| Compound | Symmetry | Functional | Result | experiment |
|---|---|---|---|---|
| YOF | P21/c | r2SCAN meta-GGA | dE_g/dP 25.8 meV/GPa; calculated volumetric deformation potential of the energy gap -3.29 eV; calculated volume deformation potential of the minimum direct band gap -3.55 eV; bulk modulus 127 GPa | - |
| Hg3AsS4Br | No. 186 | r2SCAN meta-GGA | dE_g/dP -54.1 meV/GPa; calculated volumetric deformation potential of the energy gap 1.12 eV; calculated volume deformation potential of the minimum direct band gap 0.81 eV; bulk modulus 20.8 GPa | - |
| C10H6CuN6O8 | No. 2 | r2SCAN+rVV10 | dE_g/dP -18.5 meV/GPa; calculated volumetric deformation potential of the energy gap 0.32 eV; calculated volume deformation potential of the minimum direct band gap 0.40 eV; bulk modulus 17.2 GPa | - |
| CsHPO3F | P-1 | r2SCAN meta-GGA | dE_g/dP 205 meV/GPa; calculated volumetric deformation potential of the energy gap -3.20 eV; calculated volume deformation potential of the minimum direct band gap -3.20 eV; bulk modulus 15.6 GPa | - |
| K3VO2(SO4)2 | No. 4 | r2SCAN meta-GGA | dE_g/dP 35.4 meV/GPa; calculated volumetric deformation potential of the energy gap -0.82 eV; calculated volume deformation potential of the minimum direct band gap -0.78 eV; bulk modulus 23.2 GPa | - |
| Ba4BiAsO | No. 107 | r2SCAN+rVV10 | dE_g/dP -42.7 meV/GPa; calculated volumetric deformation potential of the energy gap 1.60 eV; calculated volume deformation potential of the minimum direct band gap 1.60 eV; bulk modulus 37.4 GPa | - |
| Ga2MoO4(SeO3)2 | No. 62 | r2SCAN meta-GGA | dE_g/dP 18.6 meV/GPa; calculated volumetric deformation potential of the energy gap -0.80 eV; calculated volume deformation potential of the minimum direct band gap -0.64 eV; bulk modulus 42.8 GPa | - |
| BaCu2P2S6 | No. 2 | r2SCAN meta-GGA | dE_g/dP 20.1 meV/GPa; calculated volumetric deformation potential of the energy gap -0.72 eV; calculated volume deformation potential of the minimum direct band gap -0.86 eV; bulk modulus 36.1 GPa | - |
| Ba4GaTaO8 | No. 65 | r2SCAN meta-GGA | dE_g/dP -22.8 meV/GPa; calculated volumetric deformation potential of the energy gap 2.42 eV; calculated volume deformation potential of the minimum direct band gap 2.42 eV; bulk modulus 106 GPa | - |
| Mg3ZnSe4 | P-43m | r2SCAN+rVV10 | dE_g/dP 74.8 meV/GPa; calculated volumetric deformation potential of the energy gap -4.08 eV; calculated volume deformation potential of the minimum direct band gap -4.08 eV; bulk modulus 54.5 GPa | - |
| Mg30NiFeO32 | No. 123 | r2SCAN+U | dE_g/dP 6.1 meV/GPa; calculated volumetric deformation potential of the energy gap -1.02 eV; slope of ln(magnetic moment) vs. ln(volume) 0.03; bulk modulus 168 GPa | - |
| AgCO2 | No. 14 | r2SCAN meta-GGA | dE_g/dP -23.3 meV/GPa; calculated volumetric deformation potential of the energy gap 0.74 eV; calculated volume deformation potential of the minimum direct band gap 0.58 eV; bulk modulus 31.8 GPa | - |
| RbSb2F7 | No. 14 | r2SCAN+rVV10 | dE_g/dP -14.1 meV/GPa; calculated volumetric deformation potential of the energy gap 0.32 eV; calculated volume deformation potential of the minimum direct band gap 0.32 eV; bulk modulus 22.5 GPa | - |
| ordered SrSe0.2S0.8 | No. 12 | r2SCAN+rVV10 | dE_g/dP -41.1 meV/GPa; calculated volumetric deformation potential of the energy gap 2.16 eV; calculated volume deformation potential of the minimum direct band gap 1.71 eV; bulk modulus 52.6 GPa | - |
| Nb2Ni3S8 | Pbam | r2SCAN meta-GGA | dE_g/dP -19.7 meV/GPa; calculated volumetric deformation potential of the energy gap 0.61 eV; calculated volume deformation potential of the minimum direct band gap 1.59 eV; bulk modulus 31.0 GPa | - |
| SrSiP2 | No. 15 | r2SCAN meta-GGA | dE_g/dP -28.8 meV/GPa; calculated volumetric deformation potential of the energy gap 1.72 eV; calculated volume deformation potential of the minimum direct band gap 1.72 eV; bulk modulus 59.7 GPa | - |
| Ag2FeSnSe4 | Pmn21 | r2SCAN+rVV10 | dE_g/dP 32.1 meV/GPa; calculated volumetric deformation potential of the energy gap -1.71 eV; calculated volume deformation potential of the minimum direct band gap -1.97 eV; slope of ln(magnetic moment) vs. ln(volume) 0.14; bulk modulus 53.2 GPa | - |
| Pb3SnTe4 | No. 123 | r2SCAN+rVV10 | dE_g/dP -55.8 meV/GPa; calculated volumetric deformation potential of the energy gap 2.53 eV; calculated volume deformation potential of the minimum direct band gap 2.53 eV; bulk modulus 45.4 GPa | - |
| NaBaBi | No. 189 | r2SCAN+rVV10 | dE_g/dP 91.0 meV/GPa; calculated volumetric deformation potential of the energy gap -2.42 eV; calculated volume deformation potential of the minimum direct band gap -2.42 eV; bulk modulus 26.6 GPa | - |
| C18H20Cu2I2N2O4S2 | No. 2 | r2SCAN+rVV10 | dE_g/dP -49.8 meV/GPa; calculated volumetric deformation potential of the energy gap 0.78 eV; calculated volume deformation potential of the minimum direct band gap 0.78 eV; bulk modulus 15.6 GPa | - |
| SrCa2PN | No. 123 | r2SCAN meta-GGA | dE_g/dP -15.4 meV/GPa; calculated volumetric deformation potential of the energy gap 0.97 eV; calculated volume deformation potential of the minimum direct band gap 0.97 eV; bulk modulus 62.8 GPa | - |
| Hg2Sb2O7 | No. 227 | r2SCAN meta-GGA | dE_g/dP 31.8 meV/GPa; calculated volumetric deformation potential of the energy gap -5.65 eV; calculated volume deformation potential of the minimum direct band gap -5.29 eV; bulk modulus 178 GPa | - |
| C12H28N6NiS2 | No. 2 | r2SCAN+rVV10 | dE_g/dP -92.1 meV/GPa; calculated volumetric deformation potential of the energy gap 1.06 eV; calculated volume deformation potential of the minimum direct band gap -0.40 eV; bulk modulus 11.5 GPa | - |
| Ca2SiO4 | No. 11 | r2SCAN meta-GGA | dE_g/dP 76.6 meV/GPa; calculated volumetric deformation potential of the energy gap -5.72 eV; calculated volume deformation potential of the minimum direct band gap -5.69 eV; bulk modulus 74.6 GPa | Ca2SiO4 (P21/c): bulk modulus = 103 GPa (powder) |
| Ba2Nb6O15(TeO3)2 | C2/m | r2SCAN meta-GGA | dE_g/dP 15.8 meV/GPa; calculated volumetric deformation potential of the energy gap -2.02 eV; calculated volume deformation potential of the minimum direct band gap -2.77 eV; bulk modulus 128 GPa | - |
| BaAgBiSe3 | P21/m | r2SCAN+rVV10 | dE_g/dP 37.6 meV/GPa; calculated volumetric deformation potential of the energy gap -1.52 eV; calculated volume deformation potential of the minimum direct band gap -2.24 eV; bulk modulus 40.3 GPa | - |
| SrSn2Se4 | No. 23 | r2SCAN+rVV10 | dE_g/dP -78.6 meV/GPa; calculated volumetric deformation potential of the energy gap 1.93 eV; calculated volume deformation potential of the minimum direct band gap 0.60 eV; bulk modulus 24.6 GPa | - |
| Ca2FeO3Cl | No. 129 | r2SCAN+U | dE_g/dP -4.8 meV/GPa; calculated volumetric deformation potential of the energy gap 0.28 eV; calculated volume deformation potential of the minimum direct band gap 0.13 eV; slope of ln(magnetic moment) vs. ln(volume) 0.04; bulk modulus 58.1 GPa | - |
| O3-LiCoO2 | - | r2SCAN+U | dE_g/dP 7.2 meV/GPa; calculated volumetric deformation potential of the energy gap -1.14 eV; calculated volume deformation potential of the minimum direct band gap -0.85 eV; bulk modulus 158 GPa | bulk modulus = 141 GPa (layered rhombohedral (O3), powder, 300 K, high-pressure synchrotron XRD) |
| NH4CoPO4·H2O | No. 62 | r2SCAN+U+rVV10 | dE_g/dP -13.3 meV/GPa; calculated volumetric deformation potential of the energy gap 0.74 eV; calculated volume deformation potential of the minimum direct band gap 0.68 eV; slope of ln(magnetic moment) vs. ln(volume) 0.03; bulk modulus 55.9 GPa | - |
| BaAgW2O8 | P-1 | r2SCAN meta-GGA | dE_g/dP 14.2 meV/GPa; calculated volumetric deformation potential of the energy gap -0.74 eV; calculated volume deformation potential of the minimum direct band gap -0.22 eV; slope of ln(magnetic moment) vs. ln(volume) -0.04; bulk modulus 52.2 GPa | - |
| Ti2Mn2CoRhSi2 | P-4m2 | r2SCAN meta-GGA | dE_g/dP 2.9 meV/GPa; calculated volumetric deformation potential of the energy gap -0.70 eV; calculated volume deformation potential of the minimum direct band gap -0.59 eV; bulk modulus 239 GPa | - |